Computed values

Task: estimate the PBEsol result for a substitutional Y impurity at the In site (site 2 of 2) in bixbyite In2O3 (Ia-3) (1/16 substitution).
Answer: lattice parameter along the a axis 10.19 angstrom, average bond length at the dopant site (6 nearest neighbors) 2.248 angstrom and per-atom volume change ΔV/V_0 0.778 %

Q: What does r2SCAN give for a substitutional Ti impurity at the Zr site (site 2 of 2) in LaZr4Se8 (R-3m) (1/16 substitution)?
A: The lattice parameter along the a axis is 7.575 angstrom, the lattice parameter c is 21.28 angstrom, the average bond length at the dopant site (6 nearest neighbors) is 2.638 angstrom and the per-atom volume change ΔV/V_0 is -0.340 %.

Task: estimate the r2SCAN result for famatinite Cu3SbS4 (uniaxial [001] strain of +0.5%).
Answer: lattice parameter along the a axis 5.360 angstrom, lattice parameter c 10.80 angstrom, density 4.719 g/cm³, mean NN distance 2.308 angstrom, shortest Sb–neighbor distance in the first coordination shell 2.439 angstrom and largest Sb–ligand distance in the first coordination shell 2.439 angstrom
Experimentally, unstrained Cu3SbS4 (I-42m) has a = 5.386, c = 10.753 Å (single crystal, four-circle single-crystal X-ray diffraction). Experimentally, unstrained Cu3SbS4 (famatinite, I-42m) has a density of 4.635 g/cm³ (300 K).

Q: What does LAK give for AgCd2GaS4 (Pmn21)?
A: The lattice parameter along the a axis is 8.333 angstrom, the unit cell dimension b is 7.026 angstrom and the lattice parameter c is 6.733 angstrom.
In the lab, it shows a = 8.139, b = 6.939, c = 6.601 Å (on the paper's own axes).

Task: estimate the vdW-DF2 result for layered Cs3Sb2I9.
Answer: lattice parameter along the a axis 8.709 angstrom and lattice parameter c 10.787 angstrom
Experimentally, it has a = 8.435, c = 10.39 Å (diffraction).

Task: estimate the HSE06 result for ordered Mg0.5Cd0.5Te (Pmn21).
Answer: lattice parameter along the a axis 4.611 angstrom, unit cell dimension b 7.962 angstrom, lattice parameter c 7.530 angstrom, density 4.708 g/cm³, mean NN distance 2.808 angstrom and shortest nearest-neighbor distance 2.797 angstrom

Q: What does r2SCAN give for WCo2Ni (P4/mmm) (uniaxial [001] strain of -1.2%)?
A: The lattice parameter along the a axis is 3.641 angstrom, the lattice parameter c is 3.428 angstrom, the density is 13.17 g/cm³, the mean NN distance is 2.500 angstrom, the shortest Ni–neighbor distance in the first coordination shell is 2.500 angstrom and the largest Ni–ligand distance in the first coordination shell is 2.575 angstrom.

Q: What does revPBE give for wurtzite CdS?
A: The lattice parameter along the a axis is 4.239 angstrom and the lattice parameter c is 6.893 angstrom.
In the lab, it shows a = 4.137 Å (hexagonal).

Q: What does HSE06+D3 give for C7H5NO5 (P-1) ((100) in-plane biaxial strain of +0.8%)?
A: The lattice parameter along the a axis is 5.049 angstrom, the unit cell dimension b is 8.866 angstrom, the lattice parameter c is 9.369 angstrom, the density is 1.699 g/cm³, the mean NN distance is 1.151 angstrom and the shortest C–neighbor distance in the first coordination shell is 1.078 angstrom.
In the lab, C7H5NO5 (P-1) shows a = 5.125, b = 8.776, c = 9.267 Å (single crystal, 120 K, single-crystal diffraction, on the paper's own axes).

Task: estimate the r2SCAN result for YVO4 (I41/amd) ((001) in-plane biaxial strain of -3%).
Answer: lattice parameter along the a axis 6.915 angstrom, lattice parameter c 6.405 angstrom, density 4.421 g/cm³, mean NN distance 1.785 angstrom, shortest Y–neighbor distance in the first coordination shell 2.224 angstrom and largest Y–ligand distance in the first coordination shell 2.463 angstrom
When unstrained YVO4 (I41/amd) is measured, a = 7.1, c = 6.27 Å (X-ray diffraction). When unstrained YVO4 (zircon, I41/amd) is measured, the density is 4.25 g/cm³ (calculated from X-ray cell).

Q: What does HSE06+D3 give for SrI2 (R-3m)?
A: The lattice parameter along the a axis is 4.805 angstrom, the lattice parameter c is 21.41 angstrom, the density is 3.973 g/cm³ and the mean NN distance is 3.293 angstrom.
Experimentally, SrI2 (Pbca) has a density of 4549 kg/m³, or 4.549 g/cm³ (298 K).

Q: What does r²SCAN-L give for TlTaS3 (Pnma)?
A: The lattice parameter along the a axis is 9.349 angstrom, the unit cell dimension b is 3.525 angstrom and the lattice parameter c is 14.501 angstrom.
Measurements on TlTaS3 (Pnma) find a = 9.228, b = 3.503, c = 14.209 Å (diffraction, on the paper's own axes).